DFT results

Within RPBE+D3, MgZn₂O₃ [#119] (+4.5% axial strain along [001] at fixed cross-section) is found to have a calculated band gap of 1.3 eV. Experimentally, MgZn2O3 (alloy, P63mc) has a band gap of 3.99 eV (film, optical transmission).
Cs₃V₇O₁₆ [#160] was studied in r2SCAN+U, where its formation energy per atom equals -2.5 eV atom⁻¹.
GaGeP [#156] was studied in DFT (r2SCAN), where its volume equals 21 Å3/atom.
SiOTe [#36] was studied in r2SCAN, of the electrons alone, where its birefringence equals 0.786 and its refractive index equals 2.223.